Simulation summary

At the r2SCAN level, Ba₈Al₁₀O₄₁B₁₂ in P-1, #2 shows an ε_∞ of 2.77, an ionic dielectric constant ε_ion of 5.32, an optical refractive index of 1.66, a double refraction of 0.056, an optical reflectivity at photon energies below E_g of 0.062 and a clamped-ion polarisability of 82.2 Å³ per formula unit. According to r2SCAN+rVV10, La₅AsS₄ in I4/mmm, #139 has an E_form of -2.34 eV per atom. At the r2SCAN level, brannerite-type V₂ZnO₆ in C2/m, #12 shows a ν of the strongest IR band of 523 cm⁻¹, an integrated molar absorption coefficient of the strongest IR band of 4559 km/mol, an IR intensity summed over all modes of 11124 km/mol and a highest polar longitudinal optical phonon frequency of 987 cm⁻¹. According to optPBE-vdW, PbCsSb in P6₃mc, #186 has a lowest q = 0 optical phonon frequency ν_opt (minus sign if imaginary) of 24.05 cm⁻¹. According to r2SCAN+U, ZnCoO₅P in P-1, #2 has a net magnetization of 0.00 Bohr magnetons per atom. At the r2SCAN+rVV10 level, monolayer WSi2N4 on Ir(111) shows an ideal work of separation (unrelaxed) of 0.501 J m-2, a monolayer–substrate separation of 3.27 Å, a contact work function of 5.589 eV and a vacuum level shift on adding the 2D layer of -0.926 eV. At the PET-OMat-S (machine-learned potential) level, the (010) surface of Nb3W3Mo2 in Immm (9.0 Å film) shows a surface energy σ of 2.74 J m-2. According to r2SCAN+rVV10, the Cd₂GeSiAs₄ (001) surface in I-4, #82 (top layer a half layer of As, then CdGe, from the bulk band edges) has an E_vac − E_CBM of 4.53 eV. According to HSE06, La on Hf's site next to Zr on Hf's site in HfO2 in Pca21 (remark: the host may rearrange around La_Hf–Zr_Hf(+1); the host may rearrange around La_Hf–Zr_Hf(+2)) has a trap level E_t − E_v (2+/+) of 0.40 eV and a trap depth E_c − E_t (2+/+) of 5.68 eV. According to r2SCAN+U, NiGeSbO₆ in P-31c, #163 has a rigidity modulus of 81.8 GPa, an E-modulus of 210 GPa, a Poisson ratio of 0.28, a density of 6.10 g/cm³, a K of 154 GPa and an elastic anisotropy index Aᵁ of 0.29. At the r2SCAN level, SrPO3F in P21/c (at 300 K) shows an upper cut-off frequency enclosing 50% of the integrated spectral thermal conductivity κ(ω) of 55 cm⁻¹ and an upper cut-off frequency enclosing 90% of the integrated spectral thermal conductivity κ(ω) of 153 cm⁻¹. At the r2SCAN+SOC level, a sulfur-on-tellurium substitution (next to 3 Pb and 3 Sn) in Sn₂Pb₃MgTe₆ in P-1, #2 (sublattice concentration 1/18) (remark: doubtful: it includes the strain energy of another functional's geometry) shows a ΔE_sub of -0.18 eV. According to r2SCAN+D3(BJ)-ATM, Gd2S3-type Sc₂O₃ has an atomic volume of 10.2 Å³/atom. As measured, Sc2O3 (Ia-3) has a volume of 11.92 Å³/atom (diffraction). At the r2SCAN level, V5Mo in C2/m shows a density of 7.04 g/cm³. At the HSE06 with spin-orbit coupling level, HgBaSe₂ in Pmc2₁, #26 (geometry from r2SCAN plus rVV10 nonlocal correlation) shows a theoretical energy band gap of 1.47 eV. Experiment gives it a band gap of 1.56 eV (optical diffuse reflectance spectroscopy). At the r2SCAN level, a film of Zr₃Ir on aluminum nitride (10-10) shows an interface energy per unit area of 1.46 J m-2. According to r2SCAN, Sr₄LiB₃N₆ in Im-3m, #229 has a compression modulus of 79 GPa. At the r2SCAN level, Sc2FeNiC in P4/mmm shows an unscreened Drude plasma energy of 3.50 eV, a lowest principal unscreened plasma frequency of 2.80 eV, a lowest plasmon energy ħω_pl of 8.85 eV, a fraction of incident sunlight absorbed by an opaque specimen of 47 %, a visible light transmission (VLT) through a 10 nm film of 29 % and a spectral width of the hyperbolic regime of 0.00 eV. According to LDA, GaIn₃Te₃Se in Cm, #8 (uniaxially strained by -0.75% along [010]) has a theoretical energy band gap of 0.00 eV. According to r2SCAN, W₃Zn₃O₈ in P6₃mc, #186 has an E_form of -1.77 eV per atom. According to HSE06, VNa₂OF₄ in C2/c, #15 has a largest magnitude of the magnetisation integrated over one V-centred atomic sphere of 0.73 μB and a largest magnitude of the magnetisation integrated over one O-centred atomic sphere of 0.10 μB. According to r2SCAN, RuVNbTa in F-43m, #216 has a color coordinate L* of 84, a CIE 1976 a* coordinate of -1, a b* (CIELAB color) of 4 and a C* of 4. At the HSE06 level, K₄RbCs₃Br₈ in R-3m, #166 shows a theoretical energy band gap of 5.52 eV. According to r2SCAN+rVV10, Ag₂SrNaTe₄ in I4mm, #107 has an average Bader charge of Na of 0.87 e, an average Bader charge of Ag of 0.09 e, an average Bader charge of Sr of 1.45 e and an average Bader charge of Te of -0.62 e. According to r2SCAN+U, PuRhSc₂O₈ in Cmmm, #65 has a theoretical direct gap E_g^dir of 0.24 eV and a theoretical SOC-corrected band gap of 0.11 eV. According to r2SCAN+rVV10 with HSE06 band edges, Im-3m Fe(110) on P63mc CdSe(11-20) (remark: this method failed a lab check: a barrier's change between two metals on one substrate) has an n-type Schottky barrier height of -0.268 eV and a p-type Schottky barrier height of 1.73 eV. At the the study of adsorption in HSE06+D4 (starting from r2SCAN+rVV10's structures) level, the BiGeTe₃ (0001) surface in P-31m, #162 shows a CO adsorption energy (HSE06+D4) of -0.10 eV. According to r2SCAN+rVV10, V₂PtTe₆ in C2/m, #12 has a modulus of the V atomic spin moment with SO coupling of 0.71 μB. According to PET-OMat-S (machine-learned potential), Al₄RhNiPt₂Ir₄ in I4mm, #107 has a polycrystalline transverse sound velocity of 2.482 km/s and a Debye temperature Θ_D from the average sound velocity of 343.8 K. At the PBEsol level, Ge₂Si₂C in R3m, #160 (biaxial ε_∥ = +1.2%, (0001) plane) (remark: without LO-TO splitting) shows an ω_max(Γ) of 760 cm⁻¹. According to r2SCAN, Ba2LaAg3O6 in P4/mmm has a nearest-neighbour Ag–O distance of 2.02 Å, a nearest-neighbour La–O distance of 2.57 Å and a nearest-neighbour Ba–O distance of 2.95 Å. According to LAK, CaSr₂P₂ in Pnma, #62 has an E_form of -1.18 eV per atom.